First-principles data

r²SCAN+rVV10 predicts that In2AuNi [P-3m1, trigonal] has a V/N of 19 A^3/atom.

r2SCAN predicts that K2AgAu [Amm2] has a V/N of 34 A^3/atom.

r2SCAN predicts that Nb2Ge [P-62m, hexagonal] has a V/N of 17 A^3/atom.

r2SCAN predicts that RhCoSi [P4/nmm, tetragonal] has a V/N of 12 A^3/atom.

PBEsol predicts that Ta8Al [I4/mmm] (+0.5% biaxial strain in the (001) plane) has a V/N of 18 A^3/atom.

SevenNet-0 (machine-learned potential) gives SnHgPb2S4 [Pmm2, orthorhombic] a V/N of 25 A^3/atom.

r2SCAN predicts that Pt2TaB [P-3m1, trigonal] has a V/N of 14 A^3/atom.

rVV10 predicts that Zr5SSe9 [P3m1, trigonal] has a V/N of 26 A^3/atom.

r2SCAN predicts that Ni8Fe2B [Immm, orthorhombic] has a V/N of 10 A^3/atom.

r2SCAN predicts that hexagonal Al3Pu has a V/N of 19 A^3/atom.

LDA predicts that cubic cadmium selenide [F-43m, cubic] ((110)-plane biaxial strain: +2%) has a V/N of 28 A^3/atom. Experimentally, unstrained CdSe (P63mc) has a volume of 28.05 Å³/atom (diffraction).

r2SCAN gives RhRb2Br2F4 [I4/mmm, tetragonal] a V/N of 22 A^3/atom.

r2SCAN predicts that kesterite SnZnAg2Te4 has a V/N of 32 A^3/atom.

r2SCAN predicts that In2Pd [Fddd, orthorhombic] has a V/N of 20 A^3/atom.

r2SCAN predicts that InPd2Gd [Immm, orthorhombic] has a V/N of 20 A^3/atom. When InPd2Gd (Fm-3m) is measured, the volume is 19.27 Å³/atom (diffraction).

r2SCAN gives Sc13Hf3 [Amm2] a V/N of 24 A^3/atom.